First-principles data

formula; space group; case; method; remark; result; measured
VNbCB; P3m1; on the lattice of VNbCN; PBEsol; -; "average nearest-neighbour interatomic distance 2.076 Å; ⟨dNN⟩ (B site, 7-fold coordination) 2.193 Å"; -
FeCoTe2; P-4m2; ultrathin sheet, 3 layers thick; rev-vdW-DF2; doubtful; cleavage energy 0.5 J/m^2; -
LiLu2Te3; Immm; -; anisotropic Eliashberg theory in PBEsol; -; Tc (aniso. Eliashberg) 0.0 K; -
Sc2(SO4)3; R-3c; -; G0W0 with the Bethe-Salpeter equation (from r2SCAN); -; "calculated optical bandgap at the G0W0/BSE level 6.77 eV; lowest G₀W₀-BSE excitation energy at Q = 0 6.83 eV; calculated excitonic binding energy entering the optical bandgap 1.64 eV"; -
NaTl8; P6/mmm; -; r2SCAN; -; volume per atom 30 A^3/atom; -
Cs2HgO2; I4/mmm; carriers: electrons; PBEsol, with the gap widened to HSE06's; -; "optical dielectric constant ε∞ with the gap opened to match HSE06 3.0; static dielectric constant with the band gap corrected to the HSE06 value 9.4"; -
K2Co2O5; Fdd2; -; r2SCAN+U; -; "maximum on-site magnetic moment 2.80 Bohr magnetons; magnetic polarization J 0.00 T; E(lowest non-FM order) − E(FM) -282 meV per magnetic atom"; -
La3Ni2B2N3; I4/mmm; -; PBE; -; magnetization M 0.0 μ_B/atom; -
LiCo3MoO5; C2/c; -; r2SCAN+U; -; calculated smallest direct gap 2.54 eV; -
NaTlCdF6; I4mm; element: F, temperature: 800, vacancies: 0; PET-MAD corrected by r2SCAN, by classical dynamics; -; "log₁₀ of the MD-simulated 800 K F self-diffusivity D* (defect-free lattice, DFT-corrected machine-learning potential, may be an upper limit) -5.26 cm²/s; base-10 logarithm of the partial ionic conductivity of fluorine at 800 K with no defects introduced (value or upper bound) 0.30 log₁₀ of S/cm; activation energy for F diffusion in the perfect crystal from MD with a DFT-corrected potential 0.32 eV"; -
TiSiC2; P-4m2; -; PBEsol; without LO-TO splitting; highest optical phonon frequency at Γ 762 cm^-1; -
Na3AgS2; Ibam; -; r2SCANh; -; magnetization M 0.0 μ_B/atom; -
Bi2Se2Te; -; ultrathin sheet, 2L, θ = 180°, Se atop Bi; LDA; -; interlayer binding energy Eb of the two sheets 0.291 J/m^2; -
rock-salt RbH; Fm-3m; -; r2SCAN; -; "density ρ 2.65 g/cm^3; energy relative to the most stable decomposition products -79 meV per atom; atomization energy per atom 1.80 eV atom⁻¹"; density = 2.6 g/cm³ (cubic, 298 K), cohesive energy = 1.82 eV per atom
Hf2RhIrBi2; P-4m2; -; r2SCAN+rVV10; -; "density ρ 13.71 g/cm^3; atomization energy per atom 6.03 eV atom⁻¹"; -
(PCl3)(P4O9); R3m; -; r2SCAN+D4; -; calculated band gap 4.8 eV; -
ordered Mg0.5Zn0.5Te; P3m1; -; PBE; doubtful: it includes the strain energy of another functional's geometry; formation energy from the elements -0.6 eV atom⁻¹; -
KMnTe2; I-4m2; -; HSE06; -; density ρ 4.16 g/cm^3; -
ordered K0.5Li0.5F; P4/mmm; -; r2SCAN; -; volume per atom 15 A^3/atom; -
NiAs-type PtSb; -; -; the RPA on formation and cohesion (on PBE's orbitals); -; energy of formation from the elements within the RPA -0.41 eV atom⁻¹; formation enthalpy = -105 kJ/mol (298.15 K, direct synthesis calorimetry)
CsSrBrCl2; P4/mbm; -; r2SCAN+rVV10; -; volume per atom 37 A^3/atom; -
Si: silicon with 2 B added and 3 Si removed, in charge state −1, structure 436ba7; -; -; r2SCAN; -; energy relative to the initial configuration -0.32 eV; -
NiFeF6; P-1; -; r2SCAN+U; -; volume per atom 12 A^3/atom; -
GaAlBP3; P3m1; -; PET-OMat-S (machine-learned potential); -; "softest optical mode frequency at q = 0 (negative if unstable) 82.62 cm^-1; orientation-averaged phonon thermal conductivity at 300 K 23.94 W m-1 K-1; κL perpendicular to c at 300 K 25.88 W m-1 K-1; phonon thermal conductivity along the c-axis at 300 K 20.04 W m-1 K-1; directionally averaged lattice thermal conductivity at 300 K without isotope scattering 24.53 W m-1 K-1"; -
ordered In0.5Al0.5P; P-4m2; -; PBEsol; -; "softest optical mode frequency at q = 0 (negative if unstable) 95.53 cm^-1; orientation-averaged phonon thermal conductivity at 300 K 34.72 W m-1 K-1; κL perpendicular to c at 300 K 38.69 W m-1 K-1; phonon thermal conductivity along the c-axis at 300 K 26.79 W m-1 K-1; directionally averaged lattice thermal conductivity at 300 K without isotope scattering 34.81 W m-1 K-1"; -
KNO3; R3m; +3% uniaxial strain along [1-100]; LDA; doubtful: it relaxed to a cell whose proportions differ from the given one's by over 8%; "energy difference ΔE with respect to the unstrained lattice 1.386 meV per atom; uniaxial tensile stress (negative in compression) 1.188 GPa"; -
Ca4MgSi2N6; C2/m; -; DD-r2SCANH; -; excess of the smallest direct bandgap over the fundamental bandgap at the DD-r2SCANH level 0.42 eV; -
Li; Im-3m; (111) biaxial strain, ε = -2.25%; LDA; -; "ab-plane ρ × λ 9.139 10⁻¹⁶ Ω m²; ρλ figure of merit for c-axis transport 9.307 10⁻¹⁶ Ω m²; energy difference ΔE with respect to the unstrained lattice 1.990 meV per atom; average in-plane stress (tensile positive) -0.857 GPa"; -
BaNb2O5; Cmmm; -; r2SCAN; -; "lowest plasma energy Ep over electric-field directions 2.30 eV; planar-surface αs 50 %; plasma frequency anisotropy ωp,mid/ωp,max along the principal axes 0.75"; -
Cs2PbF6; Fm-3m; -; r2SCANh; -; formation energy from the elements -2.6 eV atom⁻¹; -
K6HCl3; P3m1; compare: mixture; BEEF-vdW; -; "BEEF-vdW formation energy -1.303 eV atom⁻¹; BEEF-vdW ensemble spread in E_form 0.122 eV atom⁻¹; spread of ΔE = E − E(competing-phase mixture) 3 meV per atom; fraction of the ensemble in which it is lower in energy than the mixture of competing phases 0.0 %"; -
CoMn3Te4; I-42m; -; r2SCAN+rVV10; -; "density ρ 5.15 g/cm^3; energy relative to the most stable decomposition products 72 meV per atom; atomization energy per atom 3.55 eV atom⁻¹"; -